Calculated properties

compound, space group, case, method, remark, result, experimental value
zinc-blende aluminum antimonide, -, at 2 GPa, r2SCAN, -, direction-averaged lattice contribution to the thermal conductivity at 300 K 58.57 W/mK; lattice thermal conductivity (κxx + κyy + κzz)/3 at 300 K with one isotope per element 60.41 W/mK, "AlSb (F-43m) at ambient pressure: thermal conductivity 57 W/(m K) (300 K, handbook value)"
B1 calcium selenide, -, -, PET-OMat-S (machine-learned potential), -, direction-averaged lattice contribution to the thermal conductivity at 300 K 13.05 W/mK; lattice thermal conductivity (κxx + κyy + κzz)/3 at 300 K with one isotope per element 14.17 W/mK, -
K2HfWO6, Fm-3m, -, r2SCAN, -, direction-averaged lattice contribution to the thermal conductivity at 300 K 11.80 W/mK; lattice thermal conductivity (κxx + κyy + κzz)/3 at 300 K with one isotope per element 11.93 W/mK, -
CuHg2AlTe4, I-4, -, r2SCAN, doubtful, direction-averaged lattice contribution to the thermal conductivity at 300 K 1.322 W/mK; c-axis lattice thermal conductivity at 300 K 1.312 W/mK; lattice thermal conductivity (κxx + κyy + κzz)/3 at 300 K with one isotope per element 1.325 W/mK, -
rock-salt lithium fluoride, -, -1.6% biaxial strain in the (110) plane, r2SCAN, -, direction-averaged lattice contribution to the thermal conductivity at 300 K 21.60 W/mK; lattice thermal conductivity (κxx + κyy + κzz)/3 at 300 K with one isotope per element 21.86 W/mK, unstrained LiF (Fm-3m): thermal conductivity 17.6 W/(m K) (300 K)
PbFCl-type BaFBr, -, -, PET-OMAD-S (machine-learned potential), -, direction-averaged lattice contribution to the thermal conductivity at 300 K 1.859 W/mK; lattice contribution to the thermal conductivity normal to the c axis at 300 K 2.091 W/mK; c-axis lattice thermal conductivity at 300 K 1.395 W/mK; lattice thermal conductivity (κxx + κyy + κzz)/3 at 300 K with one isotope per element 1.867 W/mK, -
CuAu-ordered copper aluminum disulfide, -, -, PET-OMAD-S (machine-learned potential), -, direction-averaged lattice contribution to the thermal conductivity at 300 K 9.726 W/mK; lattice contribution to the thermal conductivity normal to the c axis at 300 K 10.80 W/mK; c-axis lattice thermal conductivity at 300 K 7.580 W/mK; lattice thermal conductivity (κxx + κyy + κzz)/3 at 300 K with one isotope per element 9.798 W/mK, -